First-principles data

r²SCAN+rVV10 gives PuIn₂Bi (No. 123) a largest sphere-integrated spin magnetisation of 5.35 μ_B. DFT (r2SCAN) gives Nb₄FeGe (No. 124) a largest sphere-integrated spin magnetisation of 1.72 μ_B. r²SCAN+U predicts that FrUCl6 (R-3m) has a largest sphere-integrated spin magnetisation of 1.11 μ_B. DFT (r2SCAN) predicts that MnPt₆Cu (No. 123) has a largest sphere-integrated spin magnetisation of 4.05 μ_B. DFT (r2SCAN) gives Ce₇Pt₃ (No. 186) a largest sphere-integrated spin magnetisation of 1.02 μ_B, an average spin splitting in the highest 1 eV of occupied states of 0.018 eV, a mean spin splitting ⟨ΔEs⟩ of the empty bands (lowest 1 eV) of 0.010 eV, a max. current spin polarization P_max of 7 % and a stabilization energy of the best altermagnetic state over the best competing magnetic state of 2.0 meV per magnetic atom. r²SCAN+rVV10 gives InCrTe₂ (No. 164) a largest sphere-integrated spin magnetisation of 3.38 μ_B. DFT (r2SCAN) predicts that Gd₈Sn₃O₈ (No. 12) has a largest sphere-integrated spin magnetisation of 6.86 μ_B. DFT (r2SCAN) predicts that Y14ScZr (P4/mmm) has a largest sphere-integrated spin magnetisation of 1.17 μ_B. r²SCAN+U gives β-NiUO₄ a largest sphere-integrated spin magnetisation of 1.69 μ_B and a stabilization energy of the best altermagnetic state over the best competing magnetic state of -3.8 meV per magnetic atom. DFT (r2SCAN) gives FeRhIrPt (No. 47) a largest sphere-integrated spin magnetisation of 3.41 μ_B. r²SCAN+U predicts that CuIrAsO₆ (No. 15) has a largest sphere-integrated spin magnetisation of 0.74 μ_B and a stabilization energy of the best altermagnetic state over the best competing magnetic state of -4.6 meV per magnetic atom. DFT (r2SCAN) gives CoNiIr₄ (No. 36) a largest sphere-integrated spin magnetisation of 1.92 μ_B and a stabilization energy of the best altermagnetic state over the best competing magnetic state of -3.9 meV per magnetic atom. DFT (r2SCAN) gives WFeRuZn (No. 216) a largest sphere-integrated spin magnetisation of 2.32 μ_B. r²SCAN+U predicts that BaYZn₃CoO₇ (No. 36) has a largest sphere-integrated spin magnetisation of 2.82 μ_B and a stabilization energy of the best altermagnetic state over the best competing magnetic state of -5.8 meV per magnetic atom. r²SCAN+rVV10 predicts that K₂OsCOBr₅ (No. 62) has a largest sphere-integrated spin magnetisation of 0.42 μ_B and a stabilization energy of the best altermagnetic state over the best competing magnetic state of -3.3 meV per magnetic atom. r²SCAN+U predicts that K₄U₃Si₄O₁₇ (No. 12) has a largest sphere-integrated spin magnetisation of 1.65 μ_B. DFT (r2SCAN) predicts that NbMnRu₂ (No. 225) has a largest sphere-integrated spin magnetisation of 3.83 μ_B. DFT (r2SCAN) predicts that MnHf₃N₄ (No. 139) has a largest sphere-integrated spin magnetisation of 3.96 μ_B. DFT (r2SCAN) gives weberite-type Gd₃NbO₇ (No. 20) a largest sphere-integrated spin magnetisation of 6.87 μ_B, an average spin splitting in the highest 1 eV of occupied states of 0.012 eV, a mean spin splitting ⟨ΔEs⟩ of the empty bands (lowest 1 eV) of 0.006 eV and a stabilization energy of the best altermagnetic state over the best competing magnetic state of 0.1 meV per magnetic atom. r²SCAN+U gives VP₂O₇ (No. 43) a largest sphere-integrated spin magnetisation of 0.72 μ_B, an average spin splitting in the highest 1 eV of occupied states of 0.001 eV, a mean spin splitting ⟨ΔEs⟩ of the empty bands (lowest 1 eV) of 0.004 eV and a stabilization energy of the best altermagnetic state over the best competing magnetic state of 0.3 meV per magnetic atom. r²SCAN+U predicts that Ni₃OF₅ (No. 38) has a largest sphere-integrated spin magnetisation of 1.81 μ_B. r²SCAN+U gives Pb2CoTeO6 (R-3) a largest sphere-integrated spin magnetisation of 2.63 μ_B. In experiments on Pb2CoTeO6 (monoclinic ordered double perovskite, P21/c), the ordered moment is 2.43 μB (for Co, 5 K, neutron powder diffraction). DFT (r2SCAN) predicts that MgCoCrS₄ (No. 74) has a largest sphere-integrated spin magnetisation of 2.73 μ_B and a stabilization energy of the best altermagnetic state over the best competing magnetic state of -31 meV per magnetic atom. DFT (r2SCAN) gives KOs₂O₆ (No. 2) a largest sphere-integrated spin magnetisation of 0.40 μ_B.